DFT results

## rocksalt cadmium(II) oxide
HSE12 results
calculated smallest valence-to-conduction band gap at the same k-point: 2.702 eV
experiment: smallest direct gap 2.27 eV (cubic)

## SrAl2As2 (P63/mmc)
HSE06 results
calculated smallest valence-to-conduction band gap at the same k-point: 1.366 eV
hole eff. mass (directional harmonic avg.): 0.179 m0

## trigonal InAl3Bi4 (No. 156), constrained to the InAl3Sb4 lattice
HSE06 results
calculated smallest valence-to-conduction band gap at the same k-point: 0.238 eV

## rhombohedral Sc3In3AlN7 (No. 160)
HSE06 results
remark: doubtful: the step to a band edge, which was taken from another method's bands, may not hold here
calculated smallest valence-to-conduction band gap at the same k-point: 2.282 eV

## triclinic C20H24N4O10 (No. 2), at a pressure of 1.5 GPa
CAM-B3LYP results
calculated smallest valence-to-conduction band gap at the same k-point: 5.948 eV

## Ca3WO6 (P21/c), -1.2% uniaxial strain along [100]
HSE06 results
calculated smallest valence-to-conduction band gap at the same k-point: 4.888 eV
median optical excitation energy: 9.682 eV

## BeZnGeTe4 (I-4)
r²SCAN results
calculated smallest valence-to-conduction band gap at the same k-point: 0.913 eV

## tetragonal CsRbCaH4 (No. 107), under +4.5% shear between [100] and [001]
HSE06 results
calculated smallest valence-to-conduction band gap at the same k-point: 4.181 eV

## monoclinic Ge2Bi2Te5 (No. 8), (100) biaxial strain, ε = +1.6%
HSE06 results
calculated smallest valence-to-conduction band gap at the same k-point: 0.558 eV
E(ε) − E(0): 4.199 meV per atom
average of the two in-plane principal stresses (tension taken as positive): 1.253 GPa

## rhombohedral BTO, at a pressure of 16 GPa
HSE06 results
calculated smallest valence-to-conduction band gap at the same k-point: 3.439 eV
experiment: BaTiO3 (tetragonal, P4mm) at ambient pressure: smallest direct gap 3.13 eV (single crystal, 298 K, from k^2 extrapolation, optical absorption edge)

## trigonal RbCu3SSe (No. 156)
WC results
calculated smallest valence-to-conduction band gap at the same k-point: 1.690 eV

## Ga2AlP2Sb (I-4m2)
HSEsol results
calculated smallest valence-to-conduction band gap at the same k-point: 1.219 eV

## hexagonal Mg3ZnO4 (No. 187), at a pressure of 3 GPa
PBEsol results
calculated smallest valence-to-conduction band gap at the same k-point: 2.729 eV

## tetragonal Be2SnSiP4 (No. 82), (001) biaxial strain, ε = +2%
r²SCAN results
calculated smallest valence-to-conduction band gap at the same k-point: 1.548 eV

## cubic Y4C3 (No. 220)
GW (G0W0@HSE06) results
calculated smallest valence-to-conduction band gap at the same k-point: 1.101 eV

## tetragonal Ga3PAs2 (No. 119), (001) biaxial strain, ε = -1.2%
HSE06 results
calculated smallest valence-to-conduction band gap at the same k-point: 1.886 eV

## trigonal GaAl2Sb3 (No. 156), ordered P3m1 structure with 17% unlike-atom pairs
HSE06 results
calculated smallest valence-to-conduction band gap at the same k-point: 1.055 eV
energy difference ΔE with respect to the P63mc ordered configuration: -0.634 meV per atom

## rhombohedral C4F6 (No. 166)
PBEsol+D3(BJ) results
calculated smallest valence-to-conduction band gap at the same k-point: 6.046 eV

## monoclinic CsRb5Au2Br4 (No. 12)
DSH+SOC results
calculated smallest valence-to-conduction band gap at the same k-point: 4.763 eV

## rhombohedral Sn2Pb3Se2Te3 (No. 160), uniaxial strain ∥ [1-100]: -2.4%, transverse dimensions constant
r²SCAN results
calculated smallest valence-to-conduction band gap at the same k-point: 0.436 eV

## triclinic C24H22N2O4 (No. 2), at a pressure of 1.5 GPa
r²SCAN+D3(BJ) results
calculated smallest valence-to-conduction band gap at the same k-point: 1.790 eV

## GaScIn2N4 (Cm), +2% biaxial strain in the (100) plane, other dimensions held
HSE06 results
calculated smallest valence-to-conduction band gap at the same k-point: 2.284 eV
E(ε) − E(0): 13.83 meV per atom
average of the two in-plane principal stresses (tension taken as positive): 9.210 GPa

## rhombohedral Ag2HfSO6 (No. 146)
HSE06 results
calculated smallest valence-to-conduction band gap at the same k-point: 2.511 eV
median optical excitation energy: 10.97 eV

## monoclinic silicon dioxide (SiO2) (No. 4), under +1.5% shear between [100] and [010]
HSE06 results
calculated smallest valence-to-conduction band gap at the same k-point: 7.420 eV
hole eff. mass (directional harmonic avg.): 2.135 m0
E(ε) − E(0): 0.295 meV per atom
shearing stress (τ): 0.378 GPa
experiment: unstrained SiO2 (P42/mnm): optical gap 8.75 eV (single crystal, 290 K, optical absorption threshold)